First-principles data

r2SCAN+rVV10 gives KNa2Sb in Fm-3m a density of 3.05 g cm⁻³, a decomposition energy (negative if stable) of -18 meV/atom and a cohesive energy (E_coh) of 2.08 eV/atom.
AMSET in r2SCAN with spin-orbit coupling predicts that monoclinic sodium yttrium indium oxide (Na3YIn2O6) in C2/m, No. 12 (temperature: 300, carriers: electrons, doping: 19) has an n-type carrier mobility at 300 K computed with AMSET of 110 cm²/(V s), a S (AMSET, n_e = 10¹⁹ cm⁻³, T = 300 K) of -140 μV K⁻¹ and a peak n-type thermoelectric power factor S²σ at 300 K from AMSET of 3.3 μW/(cm K²).
DFT (PBE) gives a (100)-oriented surface of tetragonal iridium oxide (IrO2) in P42/mnm, No. 136 (4.5 Å thin film) a N(E) within ~0.2 eV of E_F of 0.924 states/eV per atom.
hybrid DFT (HSE06) predicts that tetragonal TlBI4 in I-4, No. 82 has a calculated energy gap of 3.43 eV.
DFT (r2SCAN) predicts that Cu (ε_biax = -0.8% in the (001) plane) has an average volume per atom of 11.4 Å^3/atom. In the lab, unstrained Cu (Fm-3m) shows a volume of 11.81 Å³/atom (diffraction).
r2SCAN+U gives Rb3SrCo4O8 in P-4 an average volume per atom of 15.4 Å^3/atom.
DFT (PBE) predicts that orthorhombic niobium nickel antimonide (Nb3Ni5Sb5) in Imm2, No. 44 has a formation energy per atom of -0.27 eV/atom.
DFT (r2SCAN) gives MnHg7O2 in C2/m a net spin moment of 0.00 μ_B/atom.
GW (G₀W₀@PBEsol) predicts that trigonal scandium indium gallium nitride (ScInGaN3) in P3m1, No. 156 has a calculated energy gap of 2.56 eV.
r2SCAN+rVV10 predicts that SrSn3As4 in R-3m has a formation energy per atom of -0.39 eV/atom.
DFT (PBEsol) gives rock-salt LiCl in Fm-3m, No. 225 (remark: without LO-TO splitting) a top zone-centre optical mode of 209 cm^-1. In the lab, LiCl (Fm-3m) shows a highest zone-centre phonon of 201 cm⁻¹ (film, far-infrared transmission).
DFT (r2SCAN) predicts that trigonal GaBiTeO6 in P312, No. 149 has an average volume per atom of 12.8 Å^3/atom.
DFT (PBE) gives orthorhombic aluminum tantalum oxide (AlTaO4) in Cmc21, No. 36 (ε_biax = +1.5% in the (001) plane) (remark: doubtful) a hole effective mass m_h* harmonically averaged over directions of 1.145 m0.
SevenNet-0 (machine-learned potential) predicts that orthorhombic iron manganese boride (FeMnB2) in Pmc21, No. 26 has a bulk modulus B_0 of 241 GPa.
Stillinger-Weber (force field) predicts that an isolated sheet of tungsten sulfide (WS2) (uniaxial ε = +0.5% along the shortest lattice translation) has a minimum optical phonon frequency ω_min at the Γ point (imaginary modes negative) of 276.6 cm^-1.
rev-vdW-DF2 predicts that monoclinic AlBN2 in Pm, No. 6 has a θ_D from the mean sound velocity of 814.3 K.